Simulation summary

crystal  space group  system  theory  remark  result  experimental value
CaSb₂O₄  C2/m  -  r2SCAN+rVV10  -  bulk over shear modulus 1.58; longitudinal sound speed 3.50 km/s; transverse sound speed 2.05 km/s; mean sound speed 2.27 km/s; Debye temperature 266 K; minimum lattice thermal conductivity 0.66 W/(m K)  -
chalcopyrite BeSnAs2  I-42d  holes  r2SCAN + spin-orbit coupling  The undoped crystal's own electrons and holes change the coefficient by 10 μV/K or more up to 10¹⁸ per cm³ at 900 K, and the second set's often at heavier doping and lower temperature too. Those values hang on the gap, and on giving electrons and holes the same relaxation time. r2SCAN usually makes a gap too narrow. HSE06 gives these bands a gap of 1.22 eV  highest power factor over relaxation time (with a coefficient of at least 100 microvolt per K, 300 K) 6.3 ×10¹⁰ W/(m K² s); highest power factor over relaxation time (with a coefficient of at least 100 microvolt per K, 600 K) 24 ×10¹⁰ W/(m K² s); highest power factor over relaxation time (with a coefficient of at least 100 microvolt per K, 900 K) 56 ×10¹⁰ W/(m K² s)  -
YScZn  Pnma  -  r2SCAN meta-GGA  -  field gradient Vzz (Zn) -2.12 ×10²¹ V/m²; field gradient's asymmetry (Zn) 0.91; quadrupole coupling size (Zn) 6.25 MHz; highest NQR line (Zn) 1.68 MHz  -
ordered Mg₀.₂₅Cd₀.₇₅S  P4̄3m  hydrogen interstitial  DD-RSH-CAM  -  transition level above valence band (+1/-1) 2.75 eV; transition level below conduction band (+1/-1) 0.63 eV  -
Ta₃V₃Ir₂  R32  -  r2SCAN meta-GGA  -  field gradient Vzz (Ta) 16.7 ×10²¹ V/m²; field gradient's asymmetry (Ta) 0.01; quadrupole coupling size (Ta) 1280 MHz; highest NQR line (Ta) 274 MHz; field gradient Vzz (V) -0.81 ×10²¹ V/m²; field gradient's asymmetry (V) 0.10  -
Mn₇Pd₉  I4/mmm  neutral palladium vacancy defect, 2b position, fractional coordinates (0, 0, 0.5), palladium-rich conditions  r2SCAN meta-GGA  -  formation energy 1.55 eV  -
Cs₂BaPb₂Se₄  C2/m  -  r2SCAN+rVV10 shifted to the HSE06 gap  -  refractive index at long wavelengths 2.48; electronic permittivity 6.17; refractive index at 589 nm 2.84; birefringence at long wavelengths 0.182; birefringence at 589 nm 0.383; onset of direct absorption at 1 per μm 1.96 eV  -
γ′-Ni₃Al  -  -  optB88-vdW  -  elastic constant C33 248 GPa; elastic constant C44 123 GPa; elastic constant C66 123 GPa  C44 125.8 GPa (cubic L12, single crystal)